tetragonal platinous sulfide by PBEsol on HSE06 bands with spin–orbit coupling -> direction-averaged μe at 300 K 387.3 cm²/Vs, basal-plane electron mobility at 300 K 262.4 cm²/Vs, c-axis component of the electron mobility tensor at 300 K 637.1 cm²/Vs
ordered Mg0.75Zn0.25O (space group Pm-3m, no. 221) by PBEsol on HSE06 bands with spin–orbit coupling -> direction-averaged μe at 300 K 300.6 cm²/Vs, electron mobility (strain-plane average, 300 K) 300.6 cm²/Vs, electron mobility perpendicular to the strained plane at 300 K 300.6 cm²/Vs
LiPN2 (space group I-42d) by PBEsol on HSE06 bands with spin–orbit coupling -> direction-averaged μe at 300 K 283.3 cm²/Vs, basal-plane electron mobility at 300 K 281.1 cm²/Vs, c-axis component of the electron mobility tensor at 300 K 287.7 cm²/Vs
ordered ZnS0.5Te0.5 (space group P-4m2, no. 115), -1.5% biaxial strain parallel to (001) by PBEsol on HSE06 bands with spin–orbit coupling -> direction-averaged μe at 300 K 531.2 cm²/Vs, electron mobility (strain-plane average, 300 K) 508.2 cm²/Vs, electron mobility perpendicular to the strained plane at 300 K 577.2 cm²/Vs, orientation-averaged mobility of holes at 300 K 206.7 cm²/Vs, ⟨μh⟩ in the strained plane (300 K) 250.2 cm²/Vs, μh (300 K, perpendicular to the strained plane) 119.5 cm²/Vs
cristobalite-type boron orthophosphate (space group I-4, no. 82), at 8 gigapascals by PBEsol on HSE06 bands with spin–orbit coupling -> direction-averaged μe at 300 K 216.2 cm²/Vs, basal-plane electron mobility at 300 K 216.5 cm²/Vs
B3N2As (space group I-4m2), +0.8% biaxial strain in the (001) plane by PBEsol on HSE06 bands with spin–orbit coupling -> direction-averaged μe at 300 K 514.6 cm²/Vs, electron mobility (strain-plane average, 300 K) 714.6 cm²/Vs, electron mobility perpendicular to the strained plane at 300 K 114.4 cm²/Vs, orientation-averaged mobility of holes at 300 K 82.95 cm²/Vs, ⟨μh⟩ in the strained plane (300 K) 118.3 cm²/Vs, μh (300 K, perpendicular to the strained plane) 12.17 cm²/Vs
InGaN2 (space group R3m), +1.5% uniaxial strain along [0001] by PBEsol on HSE06 bands with spin–orbit coupling -> direction-averaged μe at 300 K 2812 cm²/Vs, electron mobility parallel to the applied stress at 300 K 3082 cm²/Vs, mean transverse electron mobility (⊥ to the loading axis, 300 K) 2677 cm²/Vs, orientation-averaged mobility of holes at 300 K 82.83 cm²/Vs, longitudinal hole mobility μh (along the stress, T = 300 K) 32.34 cm²/Vs, 300 K mobility of holes averaged over directions perpendicular to the stress 108.1 cm²/Vs
magnesium germanium nitride (MgGeN2) (space group R-3m, no. 166), under uniaxial strain of -0.8% in the [0001] direction by PBEsol on HSE06 bands with spin–orbit coupling -> direction-averaged μe at 300 K 395.4 cm²/Vs, electron mobility parallel to the applied stress at 300 K 298.7 cm²/Vs, mean transverse electron mobility (⊥ to the loading axis, 300 K) 443.7 cm²/Vs, orientation-averaged mobility of holes at 300 K 67.08 cm²/Vs, longitudinal hole mobility μh (along the stress, T = 300 K) 19.51 cm²/Vs, 300 K mobility of holes averaged over directions perpendicular to the stress 90.87 cm²/Vs
rocksalt calcium monoselenide (space group Fm-3m, no. 225) by PBEsol on HSE06 bands with spin–orbit coupling -> direction-averaged μe at 300 K 74.46 cm²/Vs, orientation-averaged mobility of holes at 300 K 44.33 cm²/Vs
CuAu-ordered Ga0.5Al0.5N, +0.8% biaxial strain parallel to (001) by PBEsol on HSE06 bands with spin–orbit coupling (remark: doubtful) -> direction-averaged μe at 300 K 1044 cm²/Vs, electron mobility (strain-plane average, 300 K) 1122 cm²/Vs; vs expt.: Ga0.5Al0.5N (alloy, P63mc): electron mobility = 33.6 cm²/(V s) (film, doped, 1.4e+18 carriers per cm³, 295 K, Hall mobility, van der Pauw Hall effect)
cubic antiperovskite Ca3NSb, under uniaxial strain of +1.6% in the [001] direction by PBEsol on HSE06 bands with spin–orbit coupling -> direction-averaged μe at 300 K 189.9 cm²/Vs, electron mobility parallel to the applied stress at 300 K 307.4 cm²/Vs, mean transverse electron mobility (⊥ to the loading axis, 300 K) 131.1 cm²/Vs, orientation-averaged mobility of holes at 300 K 262.4 cm²/Vs, longitudinal hole mobility μh (along the stress, T = 300 K) 200.9 cm²/Vs, 300 K mobility of holes averaged over directions perpendicular to the stress 293.1 cm²/Vs
rock-salt BaS (space group Fm-3m), -2.4% biaxial strain in the (110) plane by PBEsol on HSE06 bands with spin–orbit coupling -> direction-averaged μe at 300 K 44.23 cm²/Vs, electron mobility (strain-plane average, 300 K) 43.71 cm²/Vs, electron mobility perpendicular to the strained plane at 300 K 45.27 cm²/Vs
ordered In0.5Al0.5N (space group R3m, no. 160) by PBEsol on HSE06 bands with spin–orbit coupling -> direction-averaged μe at 300 K 1195 cm²/Vs, basal-plane electron mobility at 300 K 1113 cm²/Vs, c-axis component of the electron mobility tensor at 300 K 1360 cm²/Vs, orientation-averaged mobility of holes at 300 K 49.14 cm²/Vs, 300 K ab-plane hole mobility μh 66.93 cm²/Vs, hole mobility along the c axis at 300 K 13.55 cm²/Vs
zincblende boron monophosphide (space group F-43m, no. 216), under uniaxial strain of +0.75% in the [111] direction by PBEsol on HSE06 bands with spin–orbit coupling -> direction-averaged μe at 300 K 1322 cm²/Vs, electron mobility parallel to the applied stress at 300 K 1417 cm²/Vs, mean transverse electron mobility (⊥ to the loading axis, 300 K) 1274 cm²/Vs, orientation-averaged mobility of holes at 300 K 1348 cm²/Vs, longitudinal hole mobility μh (along the stress, T = 300 K) 669.5 cm²/Vs, 300 K mobility of holes averaged over directions perpendicular to the stress 1687 cm²/Vs; vs expt.: unstrained BP (F-43m): electron mobility = 40 cm²/(V s) (300 K); unstrained BP (sphalerite, F-43m): hole mobility = 70 cm²/(V s) (300 K, low-temperature form)
zincblende cadmium(II) sulfide (space group F-43m, no. 216), +2.25% biaxial strain parallel to (110) by PBEsol on HSE06 bands with spin–orbit coupling -> direction-averaged μe at 300 K 377.1 cm²/Vs, electron mobility (strain-plane average, 300 K) 388.6 cm²/Vs, electron mobility perpendicular to the strained plane at 300 K 354.2 cm²/Vs, orientation-averaged mobility of holes at 300 K 44.22 cm²/Vs, ⟨μh⟩ in the strained plane (300 K) 23.24 cm²/Vs, μh (300 K, perpendicular to the strained plane) 86.19 cm²/Vs; vs expt.: unstrained CdS (P63mc): hole mobility = 0.005 m²/(V s), or 50 cm²/(V s) (300 K, pure); unstrained CdS (sphalerite, F-43m): electron mobility = 20 cm²/(V s)